TlInN (#164), nonmagnetic calculation by r2SCAN meta-GGA -> mean atomic volume 22.2 Å³ per atom
Zr11Co4In9 (Cmmm) by r2SCAN meta-GGA -> mean atomic volume 20.0 Å³ per atom
K₅H₄F (#166) by DFT-LDA -> mean atomic volume 19.4 Å³ per atom
Mg₃CoFe₈O₁₆ (#122) by r²SCAN+U -> mean atomic volume 10.8 Å³ per atom
chalcopyrite AgAlS2 (I-42d), -1.2% biaxial strain in the (110) plane by GGA-PBEsol -> mean atomic volume 20.4 Å³ per atom [observed: unstrained AgAlS2 (I-42d): volume = 20.80 Å³/atom (diffraction)]
Rh₃Zn₂Sb (#164), under uniaxial strain of -1.6% in the [11-20] direction by DFT-LDA -> mean atomic volume 14.1 Å³ per atom
PbGaBO₄ (#62) by r2SCAN meta-GGA -> mean atomic volume 12.3 Å³ per atom [observed: volume = 12.14 Å³/atom (299 K, diffraction)]
PbCd₂S₃ (#44), under uniaxial strain of +3% in the [001] direction by r2SCAN meta-GGA -> mean atomic volume 28.5 Å³ per atom
NaAgAl₂S₄ (#82), biaxial ε∥ = -2%, (001) plane by HSE06 hybrid DFT -> mean atomic volume 21.9 Å³ per atom
K₂Mn₂Br₇ (#2) by r²SCAN+U+rVV10 -> mean atomic volume 32.6 Å³ per atom
GaNbO₄ (#109) by HSE06 hybrid DFT -> mean atomic volume 10.8 Å³ per atom [observed: GaNbO4 (C2): volume = 12.59 Å³/atom (diffraction)]
Y₄Te₃S₄ (#12) by r²SCAN+rVV10 -> mean atomic volume 27.5 Å³ per atom
TiPdAu (#107), biaxial ε∥ = -1%, (110) plane by PET-OMAD-S (machine-learned potential) -> mean atomic volume 15.4 Å³ per atom
HgZnSe₂ (#46) by r2SCAN meta-GGA -> mean atomic volume 26.0 Å³ per atom
Th₇Rh₃ (#186) by r2SCAN meta-GGA -> mean atomic volume 27.3 Å³ per atom [observed: volume = 27.40 Å³/atom (diffraction)]
VMo3 (P4/mmm) by MS2 -> mean atomic volume 14.9 Å³ per atom
α-GaO(OH) (Pnma) by r²SCAN+rVV10 -> mean atomic volume 8.1 Å³ per atom [observed: volume = 8.21 Å³/atom (303 K, diffraction)]
KYHgSe₃ (#63) by r²SCAN+rVV10 -> mean atomic volume 28.0 Å³ per atom
MgGeP2 (I-42d) by r2SCAN meta-GGA -> mean atomic volume 22.1 Å³ per atom
Sn₄TiS₄Se₆ (#156), at 4 GPa by rVV10 -> mean atomic volume 22.8 Å³ per atom
TaNbGe (#107) by PET-OMat-S (machine-learned potential) -> mean atomic volume 17.4 Å³ per atom
Zn₂SnTe₂Se₂ (#3) by OFR2 -> mean atomic volume 28.0 Å³ per atom
In₇P₅Sb₂ (#160) by HISS -> mean atomic volume 27.6 Å³ per atom
Pd₉AuAl₂ (#123) by r2SCAN meta-GGA -> mean atomic volume 14.8 Å³ per atom
In₂Ta₃S₆ (#189) by r2SCAN meta-GGA -> mean atomic volume 21.2 Å³ per atom
Ba11Ca7B12N24 (C2/m) by r²SCAN+rVV10 -> mean atomic volume 16.7 Å³ per atom
Li3AmAs2 (P-3m1) by r2SCAN meta-GGA -> mean atomic volume 18.2 Å³ per atom
Zr₂AgSi (#123) by PET-MAD-S 1.6 (machine-learned potential) -> mean atomic volume 18.5 Å³ per atom
CoAgTe₄ (#10), at 1.5 GPa by BLYP -> mean atomic volume 27.9 Å³ per atom
LaMgSnBi (#47) by r²SCAN+rVV10 -> mean atomic volume 27.9 Å³ per atom
UPd₂Al₃ (#191) by GGA-PBEsol (remark: not the ground state) -> mean atomic volume 17.1 Å³ per atom
Sc₂ZrTiN₄ (#10) by r2SCAN meta-GGA -> mean atomic volume 11.0 Å³ per atom